Simulation summary

## indium monotelluride-II
r2SCAN-L results
volume: 30.7 Å³/atom
experiment: volume = 29.22 Å³/atom (diffraction)

## LiBa2AuSb2 [P-6m2, hexagonal]
r2SCAN+rVV10 results
volume: 31.0 Å³/atom

## Mn2C [Pnnm, orthorhombic]
HISS results
remark: doubtful
volume: 11.2 Å³/atom

## TiV2C2 [C2/m, monoclinic]
r2SCAN+SOC results
volume: 11.1 Å³/atom